rhombohedral double perovskite Ba₂BiO₆Ta by r²SCAN+rVV10 -> density 8.09 g/cm³, energy above competing phases 6 meV/atom, cohesive energy 6.08 eV/atom
AlB2-type TaB2 in P6/mmm by r2SCAN meta-GGA -> resistivity from phonons at 300 K (in the basal plane) 11.60 μΩ cm, resistivity from phonons at 300 K (along c) 11.52 μΩ cm, electron-phonon coupling constant λ 1.105, electrons' mean free path at 300 K 5.633 nm [expt.: resistivity 14 μΩ cm (295 K, handbook value), resistivity 14 μΩ cm (298 K, probably sintered sample)]
Cl₁₂Cs₃Ge₃In in #160 by r²SCAN+rVV10 -> lowest optical vibration at Γ 24 cm⁻¹, highest vibration at Γ, with the longitudinal shift 321 cm⁻¹, mean frequency of the polar vibrations 73 cm⁻¹
ordered HgS₀.₅Se₀.₅ in #8 by Stillinger-Weber (force field) -> shear modulus (Hill average) 21.29 GPa, Young's modulus (Hill average) 57.05 GPa
Cl₁₀NiY₆ in #2 by r²SCAN+rVV10 -> density 3.46 g/cm³, energy above competing phases -18 meV/atom, cohesive energy 4.81 eV/atom
MnTiO3 in R3c by DFT (PBEsol) -> calculated band gap 0.8 eV
SeTeTi in #156 by r²SCAN+D4 -> barrier to sliding 0.77 meV/Å², barrier to sliding, at the harder gap if there are two 1.10 meV/Å²
Br₃Mo in #59 by r²SCAN+rVV10 -> net moment 0.0 μB per atom
NaNb₂SSe₃ in #156 by r²SCAN+rVV10 -> net moment 0.0 μB per atom
half-Heusler MgNiSb in #216, wavelength: 555, thickness: 10 by PBEsol, for the best-conducting or the mean polarisation (remark: above a zero of ε1 at 1.64 eV that is too damped to count) -> energy of the lowest plasmon for the best-conducting or the mean polarisation 15.17 eV
HgSSeZn in #156 by r²SCAN+rVV10 -> volume 24 Å³ per atom
ordered Sc₀.₅In₀.₅N in #156, +1.2% biaxial strain in the (0001) plane by MACE-MPA-0 (machine-learned potential) -> energy relative to the unstrained cell 2.731 meV/atom, mean in-plane stress, positive in tension 2.330 GPa
C15 Laves phase BaRh₂, on the lattice of BaPt2 by LDA (VWN) -> density of states within about 0.2 eV of the Fermi level 1.424 states/eV per atom
H₄TaTi in #156 by r2SCAN meta-GGA -> volume 8 Å³ per atom
NiP₂Ta₄ in #63 by r2SCAN meta-GGA -> volume 15 Å³ per atom
Zr3NbN4 in P4/mmm by r²SCAN+D3(BJ)-ATM -> volume 12 Å³ per atom
wurtzite ZnS in P63mc, at 7.5 GPa by PBE+D3 -> hole mass (harmonic mean over directions) 0.451 m_e [expt.: ZnS (P63mc) at ambient pressure: hole mass 1.4 m_e (along c, top)]
LaO₆OsTi in #84, transition: Néel by r²SCAN fit to orders, mean field -> mean-field Néel temperature by the fit to orders 402 K
CsCuS₂ in #63 by r²SCANh -> calculated least direct gap 1.70 eV, density 3.28 g/cm³
CuPS₃Zn₄ in #156 by r²SCAN, without spin-orbit coupling -> mean electron mass 0.22 electron masses
BaCe2ThO6 in P-3m1 by r²SCAN+U -> volume 17 Å³ per atom
B2 CuSc by PBEsol with the coupling to phonons -> Sommerfeld coefficient γ 4.30 mJ/(mol K²)
ordered Ta₀.₅Nb₀.₅N in #150 by PET-OMAD-S (machine-learned potential) -> energy of formation -1.3 eV per atom
Th2O2SeS in P4/nmm by r2SCAN meta-GGA -> energy of formation -3.3 eV per atom
CaAl2SiO6 in C2 by r2SCAN meta-GGA -> density 3.44 g/cm³, energy above competing phases 20 meV/atom, cohesive energy 6.39 eV/atom [expt.: CaAl2SiO6 (diopside type, C2/c): density 3.435 g/cm³ (298 K, X-ray)]
TaI3F6 in P1 by HSE06 hybrid DFT -> calculated least direct gap 2.34 eV
Mn₂NaO₄ in #15 by r2SCAN meta-GGA -> net moment 0.0 μB per atom
AgCl₂Cu in #156, +3.6% biaxial strain in the (0001) plane by DFT (PBE) (remark: without LO-TO splitting) -> top optical phonon 224 cm⁻¹
AsSb₃Te₃ in #160 by r²SCAN+rVV10 -> density 6.44 g/cm³, energy above competing phases 27 meV/atom, cohesive energy 2.78 eV/atom, states at Fermi level 0.037 per eV per atom
Fe in Fm-3m by PET-OMAD-S (machine-learned potential) -> volume 10 Å³ per atom [expt.: volume 11.58 Å³/atom (diffraction)]
LiTe₂Zr in #194 by r2SCAN meta-GGA -> volume 25 Å³ per atom
As₂Ta in #12 by DFT (PBEsol) -> lattice constant a 9.345 Å, lattice constant b 3.373 Å, lattice constant c 7.755 Å, density 10.35 g/cm³, mean distance to the nearest neighbour 2.595 Å, β of the conventional cell 119.7 ° [expt.: a = 9.343, b = 3.386, c = 7.762 Å (monoclinic C2/m, X-ray powder diffraction, on the paper's own axes), density 10.34 g/cm³ (NbAs2 type, X-ray density, X-ray diffraction)]